tetragonal V₅RuGa₂ (No. 115) by PBEsol -> mass per unit volume 7.86 g/cc, density of states at the Fermi energy 1.17 per eV per atom
monoclinic Li₃Br₃(ClO₂)₂ (No. 5) by r2SCAN+rVV10 -> lowest optical phonon frequency at Γ 40 1/cm, top of the phonon spectrum at Γ with the LO–TO correction applied 855 1/cm
α-ditantalum carbide (No. 164), P = 3 GPa by LDA -> lowest optical phonon frequency at Γ (imaginary shown as negative) 133.0 1/cm
orthorhombic CoPdB (No. 46) by PET-OMat-S (machine-learned potential) -> lowest optical phonon frequency at Γ (imaginary shown as negative) -111.3 1/cm
BaZn3S4 (I-4m2) by r2SCAN -> formation energy from the elements -1.29 eV/atom
rock-salt yttrium monosulphide, P = 0.5 GPa by r2SCAN -> mean atomic volume 21.0 A^3/atom [experiment: YS (Fm-3m) at ambient pressure: volume 20.65 Å³/atom (diffraction)]
Y3Sc6Tl2PbC3 (P4/mmm) by linear response in PBEsol -> λep 0.12
CsSbCl6 (R-3m) by r2SCAN -> mass per unit volume 3.02 g/cc
Na2PdS2 (Cmc21) by r2SCAN -> magnetization M 0.00 Bohr magnetons per atom
cubic RbPdCl₃ (No. 221) by r2SCAN+rVV10 -> magnetization M 0.00 Bohr magnetons per atom
tetragonal BaSn₂P₂ (No. 105) by r2SCAN -> formation energy from the elements -0.55 eV/atom
monoclinic RbMnO₂ (No. 12) by r2SCAN+U+rVV10 -> mass per unit volume 5.11 g/cc
hexagonal AgCuSi (No. 194) by PBE -> electronic DOS in a window of about ±0.2 eV centered on the Fermi energy 0.311 states/eV per atom
tetragonal aurous chloride (No. 138) by r2SCAN+rVV10 -> mean atomic volume 24.3 A^3/atom
ringwoodite (dimagnesium silicate), P = 5 GPa by BLYP (remark: doubtful) -> harmonic mean of the directional hole effective masses 3.104 m0
tetragonal HfZrC₂ (No. 123), same cell size and shape as HfTaC₂ by PBE -> electronic DOS in a window of about ±0.2 eV centered on the Fermi energy 0.134 states/eV per atom
Si3GeSn2 (Imm2) by PET-OMAD-S (machine-learned potential) (remark: without LO-TO splitting) -> highest phonon wavenumber at q = 0 (without LO–TO splitting) 433 1/cm
CsGaF4 (I-4m2) by RPBE -> CBM effective mass 0.71 m0
cubic NaLa₃O₄ (No. 221) by a learned potential, Reuss's bound at 300 K, on a structure that the potential relaxed and DFT didn't -> MLFF Reuss bound on the bulk modulus at T = 300 K 125.6 GPa
MnRhGe (Pnma) by r2SCAN -> mass per unit volume 8.57 g/cc, ΔE vs. competing phases 23 meV atom⁻¹, E_coh per atom 4.69 eV/atom, density of states at the Fermi energy 0.26 per eV per atom
Ni2O3 (R-3c) by r2SCAN+U -> energetic preference for ferromagnetism over the lowest-lying alternative ordering 36 meV per magnetic atom
ilmenite-type cadmium metagermanate by an independent-particle absorption spectrum (r2SCAN, shifted to HSE06's gap) -> Δn at 589 nm 0.019, refractive index at 589 nm 2.01, calculated offset of the absorption edge above Eg 0.30 eV
cubic Mn₁₂Zn₃InC₄ (No. 229) by PBE -> largest atomic magnetic moment 2.05 μ_B, saturation magnetic polarisation Js 1.35 T, magnitude of the spin polarisation P at the Fermi energy 70 %, energetic preference for ferromagnetism over the lowest-lying alternative ordering 15 meV per magnetic atom
orthorhombic InGaAs₂ (No. 38), Hg replacing Ga (Hg(Ga)) (site 1 of 2), 1/8 substitution by PBE+D3 -> calculated gap between the highest occupied and lowest unoccupied levels 0.000 eV
monoclinic GeSiO₄ (No. 9), biaxially strained by -0.8% in the (001) plane by revPBE -> mean atomic volume 15.5 A^3/atom
rock-salt holmium monoantimonide by r2SCAN+rVV10 -> mean atomic volume 28.9 A^3/atom [experiment: volume 28.79 Å³/atom (diffraction)]
monoclinic NiGaO(AsO₄) (No. 15) by r2SCAN+U -> largest atomic magnetic moment 1.70 μ_B, saturation magnetic polarisation Js 0.00 T, energetic preference for ferromagnetism over the lowest-lying alternative ordering -0.7 meV per magnetic atom
monoclinic Na₂LiScO₂(N₃)₂ (No. 12) by r2SCANh -> calculated smallest valence-to-conduction band separation at the same k-point 4.79 eV, mass per unit volume 2.60 g/cc, ΔE vs. competing phases 69 meV atom⁻¹
orthorhombic Y₃Ru₂Si₃ (No. 63) by r2SCAN -> spin polarization of the current (negative for minority spin) 0.0 %, min. plasma freq. over all directions 1.79 eV, maximum directional plasma frequency ωp,max 2.89 eV, ρ0λ 32.5 10⁻¹⁶ Ω m², product of bulk resistivity and mean free path along the most favourable axis 21.2 10⁻¹⁶ Ω m², ρ0λ along the worst transport axis 46.3 10⁻¹⁶ Ω m²
monoclinic NaSbTeO₆ (No. 4) by r2SCAN -> formation energy from the elements -1.38 eV/atom
orthorhombic YAlSi (No. 63) by PBEsol -> mean atomic volume 19.1 A^3/atom [experiment: volume 19.57 Å³/atom (diffraction)]
wurtzite zinc monoxide, biaxially strained by -2.25% in the (0001) plane, cell otherwise fixed by HSE06@PBE -> calculated band-gap energy 2.66 eV [experiment: unstrained ZnO (P63mc): band gap 3.37 eV (300 K)]